* alpha-Y2Si2O7 (P-1): r²SCAN S$_{vib}$ at 50 K 10 J/(mol K), S$_{vib}$ at 100 K 42 J/(mol K), S$_{vib}$ at 200 K 116 J/(mol K), S$_{vib}$ at 298 K 182 J/(mol K), S$_{vib}$ at 600 K 333 J/(mol K), S$_{vib}$ at 1000 K 463 J/(mol K)
* α-cadmium(II) sulfate (CdSO4): r²SCAN S$_{vib}$ at 50 K 15.0 J/(mol K), S$_{vib}$ at 100 K 42.0 J/(mol K), S$_{vib}$ at 200 K 88.2 J/(mol K), S$_{vib}$ at 298 K 124.2 J/(mol K), S$_{vib}$ at 600 K 204.6 J/(mol K), S$_{vib}$ at 1000 K 274.2 J/(mol K) [experiment: standard entropy 123 J/(mol K) (orthorhombic, 298 K)]
* Y$_{2}$Rh$_{2}$Ge (C2/c, no. 15): r²SCAN energy above hull (E$_{hull}$) 42 meV atom⁻¹, atomization energy per atom 5.54 eV atom⁻¹, N(E$_{F}$) 0.65 per eV per atom, band-structure Sommerfeld coefficient γ$_{band}$ 7.60 mJ/(mol K²), D$_{calc}$ 7.65 g/cm^3
* NbV2Al (P4/mmm): r²SCAN energy above hull (E$_{hull}$) 136 meV atom⁻¹, atomization energy per atom 5.04 eV atom⁻¹, N(E$_{F}$) 0.48 per eV per atom, band-structure Sommerfeld coefficient γ$_{band}$ 4.52 mJ/(mol K²), D$_{calc}$ 5.88 g/cm^3
* TaCrAlC (P-6m2): PBEsol+DMFT coefficient of the T-linear term in the electronic heat capacity 9.124 mJ/(mol K²)
* Ta$_{2}$NbIn (P4/mmm, no. 123): PBEsol+DMFT coefficient of the T-linear term in the electronic heat capacity 5.380 mJ/(mol K²)
* tetragonal PtNiCo₂N (P4/mmm, No. 123): r²SCAN energy above hull (E$_{hull}$) 75 meV atom⁻¹, atomization energy per atom 4.94 eV atom⁻¹, N(E$_{F}$) 0.83 per eV per atom, band-structure Sommerfeld coefficient γ$_{band}$ 9.75 mJ/(mol K²), D$_{calc}$ 11.73 g/cm^3, ΔE$_{f}$ with SOC -0.010 eV atom⁻¹
* Hg$_{4}$TeS$_{3}$ (Pmn2$_{1}$, no. 31): r2SCAN+rVV10 Cv (T = 50 K) 97.6 J/(mol K), Cv (T = 100 K) 144.0 J/(mol K), Cv (T = 200 K) 180.0 J/(mol K), Cv (T = 298 K) 190.4 J/(mol K), Cv (T = 600 K) 196.8 J/(mol K), Cv (T = 1000 K) 198.4 J/(mol K)
* Sr$_{5}$P$_{8}$ (C2/m, no. 12): r2SCAN+rVV10 Cv (T = 50 K) 81 J/(mol K), Cv (T = 100 K) 177 J/(mol K), Cv (T = 200 K) 264 J/(mol K), Cv (T = 298 K) 292 J/(mol K), Cv (T = 600 K) 316 J/(mol K), Cv (T = 1000 K) 321 J/(mol K)
* Ta$_{3}$VW$_{2}$ (P4/mmm, no. 123): PBEsol+DMFT coefficient of the T-linear term in the electronic heat capacity 17.358 mJ/(mol K²)
* CuZr$_{5}$S$_{10}$ (P1, no. 1): r²SCAN energy above hull (E$_{hull}$) 20 meV atom⁻¹, atomization energy per atom 5.54 eV atom⁻¹, N(E$_{F}$) 0.37 per eV per atom, band-structure Sommerfeld coefficient γ$_{band}$ 13.9 mJ/(mol K²), D$_{calc}$ 3.94 g/cm^3
* Ba2Ir2Sn2B (C2/m): r²SCAN energy above hull (E$_{hull}$) 0.0 meV atom⁻¹, atomization energy per atom 5.08 eV atom⁻¹, N(E$_{F}$) 0.36 per eV per atom, band-structure Sommerfeld coefficient γ$_{band}$ 5.95 mJ/(mol K²), D$_{calc}$ 8.21 g/cm^3, ΔE$_{f}$ with SOC -0.633 eV atom⁻¹
* hexagonal molybdenum monophosphide (MoP), +0.5% biaxial strain in the (0001) plane: PBEsol+DMFT coefficient of the T-linear term in the electronic heat capacity 2.076 mJ/(mol K²) [experiment: MoP (P-6m2): Sommerfeld coefficient 2.38 mJ/(mol K²) (from the heat capacity, on a single crystal)]
* Ba$_{2}$CuAuP$_{2}$ (P-6m2, no. 187): r2SCAN+rVV10 energy above hull (E$_{hull}$) 15 meV atom⁻¹, atomization energy per atom 4.20 eV atom⁻¹, N(E$_{F}$) 0.13 per eV per atom, band-structure Sommerfeld coefficient γ$_{band}$ 1.80 mJ/(mol K²), D$_{calc}$ 6.80 g/cm^3, ΔE$_{f}$ with SOC -0.959 eV atom⁻¹
* NiInSn (F-43m, no. 216): r²SCAN energy above hull (E$_{hull}$) 0.0 meV atom⁻¹, atomization energy per atom 3.64 eV atom⁻¹, N(E$_{F}$) 0.34 per eV per atom, band-structure Sommerfeld coefficient γ$_{band}$ 2.37 mJ/(mol K²), D$_{calc}$ 8.27 g/cm^3, ΔE$_{f}$ with SOC -0.198 eV atom⁻¹
* RhNi$_{2}$Te$_{6}$ (P-31m, no. 162): PBEsol+DMFT coefficient of the T-linear term in the electronic heat capacity 10.161 mJ/(mol K²)
* Pd$_{9}$Sb$_{2}$Te (P4/mmm, no. 123): r²SCAN energy above hull (E$_{hull}$) 90 meV atom⁻¹, atomization energy per atom 3.98 eV atom⁻¹, N(E$_{F}$) 0.71 per eV per atom, band-structure Sommerfeld coefficient γ$_{band}$ 19.9 mJ/(mol K²), D$_{calc}$ 11.13 g/cm^3, ΔE$_{f}$ with SOC -0.280 eV atom⁻¹
* (101) IrCoGe$_{4}$ surface (P4/mmm, no. 123), 6.6 Å film: PBEsol+DMFT coefficient of the T-linear term in the electronic heat capacity 11.328 mJ/(mol K²)
* Ni$_{4}$InSe$_{8}$ (F-43m, no. 216): r²SCAN energy above hull (E$_{hull}$) 73 meV atom⁻¹, atomization energy per atom 3.51 eV atom⁻¹, N(E$_{F}$) 0.28 per eV per atom, band-structure Sommerfeld coefficient γ$_{band}$ 8.7 mJ/(mol K²), D$_{calc}$ 5.88 g/cm^3
* YPtCrO$_{6}$ (P-31c, no. 163): r²SCAN energy above hull (E$_{hull}$) 146 meV atom⁻¹, atomization energy per atom 5.36 eV atom⁻¹, N(E$_{F}$) 0.40 per eV per atom, band-structure Sommerfeld coefficient γ$_{band}$ 8.37 mJ/(mol K²), D$_{calc}$ 6.69 g/cm^3, ΔE$_{f}$ with SOC -2.002 eV atom⁻¹
* Nb$_{6}$VW$_{2}$ (C2/m, no. 12): r²SCAN energy above hull (E$_{hull}$) 50 meV atom⁻¹, atomization energy per atom 6.57 eV atom⁻¹, N(E$_{F}$) 1.10 per eV per atom, band-structure Sommerfeld coefficient γ$_{band}$ 23.22 mJ/(mol K²), D$_{calc}$ 10.63 g/cm^3, ΔE$_{f}$ with SOC 0.015 eV atom⁻¹
* UAl$_{3}$C$_{3}$ (P6$_{3}$/mmc, no. 194): r²SCAN energy above hull (E$_{hull}$) 0.0 meV atom⁻¹, atomization energy per atom 5.91 eV atom⁻¹, N(E$_{F}$) 0.18 per eV per atom, band-structure Sommerfeld coefficient γ$_{band}$ 3.01 mJ/(mol K²), D$_{calc}$ 6.73 g/cm^3, ΔE$_{f}$ with SOC -0.332 eV atom⁻¹
* La$_{2}$Co$_{3}$Ge$_{5}$ (Ibam, no. 72): r²SCAN energy above hull (E$_{hull}$) 20 meV atom⁻¹, atomization energy per atom 4.68 eV atom⁻¹, N(E$_{F}$) 0.55 per eV per atom, band-structure Sommerfeld coefficient γ$_{band}$ 13.0 mJ/(mol K²), D$_{calc}$ 7.75 g/cm^3
* In$_{5}$Ga (Cmmm, no. 65): r²SCAN atomization energy per atom 2.43 eV atom⁻¹, N(E$_{F}$) 0.42 per eV per atom, band-structure Sommerfeld coefficient γ$_{band}$ 5.94 mJ/(mol K²), D$_{calc}$ 7.12 g/cm^3
* Ta2AlC MAX phase (P63/mmc): r2SCAN with the coupling to phonons linear specific heat coefficient at the r2SCAN level 3.85 mJ/(mol K²) [experiment: Sommerfeld coefficient 7.08 mJ/(mol K²) (211 MAX phase, low-temperature heat capacity)]
* TiSnO4 (P-421m): r2SCAN, harmonic upper-to-lower edge frequency ratio of the lowest phonon band gap (r2SCAN, 1 if no gap) 1, zero-point energy (r2SCAN) 70.7 meV atom⁻¹, vibrational entropy S$_{vib}$ at 298 K (r2SCAN) 104.4 J/(mol K), volumetric lattice heat capacity C$_{V}$/V at 298 K from r2SCAN harmonic phonons 2.741 MJ/(m³·K)
* ZrNb2Mo (Immm): r²SCAN energy above hull (E$_{hull}$) 61 meV atom⁻¹, atomization energy per atom 6.06 eV atom⁻¹, N(E$_{F}$) 1.07 per eV per atom, band-structure Sommerfeld coefficient γ$_{band}$ 10.04 mJ/(mol K²), D$_{calc}$ 8.39 g/cm^3
* Ti$_{10}$RhSb$_{5}$ (I422, no. 97): r²SCAN energy above hull (E$_{hull}$) 8 meV atom⁻¹, atomization energy per atom 4.66 eV atom⁻¹, N(E$_{F}$) 0.71 per eV per atom, band-structure Sommerfeld coefficient γ$_{band}$ 26.9 mJ/(mol K²), D$_{calc}$ 6.84 g/cm^3, ΔE$_{f}$ with SOC -0.598 eV atom⁻¹
* YNiCu$_{4}$ (P-6m2, no. 187): r²SCAN energy above hull (E$_{hull}$) 0.0 meV atom⁻¹, atomization energy per atom 4.28 eV atom⁻¹, N(E$_{F}$) 0.53 per eV per atom, band-structure Sommerfeld coefficient γ$_{band}$ 7.50 mJ/(mol K²), D$_{calc}$ 7.83 g/cm^3
* TlNiNpSe$_{3}$ (P2$_{1}$/m, no. 11): r2SCAN+rVV10 energy above hull (E$_{hull}$) 53 meV atom⁻¹, atomization energy per atom 4.36 eV atom⁻¹, N(E$_{F}$) 0.30 per eV per atom, band-structure Sommerfeld coefficient γ$_{band}$ 4.26 mJ/(mol K²), D$_{calc}$ 7.50 g/cm^3, ΔE$_{f}$ with SOC -0.935 eV atom⁻¹
* VCo$_{3}$Be$_{2}$ (P-3m1, no. 164): r2SCAN+DMFT at 600 K with a fixed double counting magnetic-ion character at the poorer band edge in DMFT, set to 0 if gapless or if a wide band determines the gap 0.00 %, electronic heat capacity coefficient by DMFT 3.6 mJ/(mol K²)
* CaAg2 (Imma): r²SCAN Cv (T = 50 K) 36.3 J/(mol K), Cv (T = 100 K) 60.0 J/(mol K), Cv (T = 200 K) 70.5 J/(mol K), Cv (T = 298 K) 72.9 J/(mol K), Cv (T = 600 K) 74.4 J/(mol K), Cv (T = 1000 K) 74.7 J/(mol K)